When the (0001) surface of Co3Ga2Al2 (R-3m) (12.8 Å film) is calculated with PBEsol+DMFT, the electronic heat capacity coefficient is 19.495 mJ/(mol K²).

We ran PBEsol+DMFT on Ru3AlCo3 (R3m, #160) (remark: not the ground state) and found that its electronic heat capacity coefficient is 53.256 mJ/(mol K²).

When a (001)-oriented film of LaPd4Sn6 (approximately 10 Å thick, indexed in the ordered unit cell, with Pb on the outermost Sn sites) is calculated with PBEsol+DMFT, the electronic heat capacity coefficient is 9.87 mJ/(mol K²).

When ZrNbGaC (P-6m2, #187) (P-6m2 ordered phase, 0% dissimilar pairs) is calculated with PBEsol+DMFT, the electronic heat capacity coefficient is 3.304 mJ/(mol K²).

We ran PBEsol+DMFT on Ag2NiGeSe4 (Pmn21, #31) and found that its electronic heat capacity coefficient is 22.328 mJ/(mol K²).

We ran PBEsol+DMFT on CoRhAs2 (Pmn21, #31) and found that its electronic heat capacity coefficient is 6.884 mJ/(mol K²).

When Rh2Ni3 (R-3m, #166) is calculated with PBEsol+DMFT, the electronic heat capacity coefficient is 35.740 mJ/(mol K²).

We ran PBEsol+DMFT on HfVS4 (P-3m1, #164) and found that its electronic heat capacity coefficient is 33.738 mJ/(mol K²).

When CrV2MoN4 (P3m1, #156) (P3m1 ordered phase, 9% dissimilar pairs) is calculated with PBEsol+DMFT, the electronic heat capacity coefficient is 11.464 mJ/(mol K²).

When TiVN2 (R-3m, #166) (superlattice with 2/2 periodicity) is calculated with PBEsol+DMFT, the electronic heat capacity coefficient is 10.124 mJ/(mol K²).

When MoSn2S4Se2 (P-3m1, #164) is calculated with PBEsol+DMFT, the electronic heat capacity coefficient is 11.421 mJ/(mol K²).

When HfTiSi (Fmmm, #69) is calculated with PBEsol+DMFT, the electronic heat capacity coefficient is 4.053 mJ/(mol K²).

We ran PBEsol+DMFT on VMo2Se6 (P-31m) and found that its electronic heat capacity coefficient is 8.991 mJ/(mol K²).

We ran PBEsol+DMFT on L21 TiCo2Ga ((001) in-plane biaxial strain of +1.5%) and found that its electronic heat capacity coefficient is 20.036 mJ/(mol K²).

When CoPt4Ni3 (I4/mmm, #139) (at p = 4.5 GPa) is calculated with PBEsol+DMFT, the electronic heat capacity coefficient is 66.016 mJ/(mol K²).

When ZrRhAs (P4/nmm, #129) is calculated with PBEsol+DMFT, the electronic heat capacity coefficient is 5.409 mJ/(mol K²).

When a (101) film of La3Ta2N6 (about 12 Å thick, with V for the outermost Ta) is calculated with PBEsol+DMFT, the electronic heat capacity coefficient is 8.42 mJ/(mol K²).

When ZrNb2WC4 (R3m, #160) is calculated with PBEsol+DMFT, the electronic heat capacity coefficient is 6.272 mJ/(mol K²).

We ran PBEsol+DMFT on TiNi (R-3m, #166) and found that its electronic heat capacity coefficient is 5.326 mJ/(mol K²).

We ran PBEsol+DMFT on CrRuFeGa (F-43m, #216) (lattice fixed to that of CrRuFeAl) and found that its electronic heat capacity coefficient is 28.116 mJ/(mol K²).

We ran PBEsol+DMFT on NiSi (Pmmn, #59) ([010], [100] shear strain component = +5.4%) and found that its electronic heat capacity coefficient is 1.428 mJ/(mol K²). Experiment gives unstrained NiSi (Pnma) a Sommerfeld coefficient of 1.73 mJ/(mol K²).

When B19 TiAu martensite (at p = 5 GPa) is calculated with PBEsol+DMFT, the electronic heat capacity coefficient is 12.056 mJ/(mol K²).

We ran PBEsol+DMFT on Ti2Ag (Cmcm, #63) and found that its electronic heat capacity coefficient is 16.161 mJ/(mol K²).

We ran PBEsol+DMFT on CaRu2GeAs (I4mm, #107) and found that its electronic heat capacity coefficient is 7.465 mJ/(mol K²).

When TaPdIn (Cmcm, #63) is calculated with PBEsol+DMFT, the electronic heat capacity coefficient is 2.763 mJ/(mol K²).

When TiCoCu (I4mm, #107) is calculated with PBEsol+DMFT, the electronic heat capacity coefficient is 13.422 mJ/(mol K²).

We ran PBEsol+DMFT on Mo2Ga2C (P63/mmc) and found that its electronic heat capacity coefficient is 4.845 mJ/(mol K²).

When MoN (Pnma, #62) is calculated with PBEsol+DMFT, the electronic heat capacity coefficient is 1.996 mJ/(mol K²).

When TiN (P-6m2, #187) is calculated with PBEsol+DMFT, the electronic heat capacity coefficient is 8.710 mJ/(mol K²). Experiment gives TiN (Fm-3m) a Sommerfeld coefficient of 2.5 mJ/(mol K²) (low-temperature specific heat).

When VSnS3Se (Ima2, #46) ((001) in-plane biaxial strain of -2%) is calculated with PBEsol+DMFT, the electronic heat capacity coefficient is 22.608 mJ/(mol K²).

When Fe2VCSn (P4/mmm) is calculated with PBEsol+DMFT (remark: not the ground state), the electronic heat capacity coefficient is 94.85 mJ/(mol K²).

We ran PBEsol+DMFT on the (11-20) surface of RuPt (R-3m) (4.1 Å film) and found that its electronic heat capacity coefficient is 13.064 mJ/(mol K²).